SnSbTe2Cl (space group R3m)
functional: an optimally tuned hybrid with spin-orbit coupling
calculated bandgap: 0.66 eV

TaRb₃O₈ (space group I4̄2m, #121)
functional: LDA
calculated bandgap: 3.43 eV

LaPtAl2 (space group Cmcm)
functional: r2SCAN
calculated bandgap: 0.00 eV

Zn₃MgS₄ (space group P4̄3m, #215)
functional: DD-RSH-CAM with spin-orbit coupling
calculated bandgap: 4.34 eV
expt.: Zn0.75Mg0.25S (alloy, P63mc): band gap 3.95 eV (film, 300 K, optical transmission)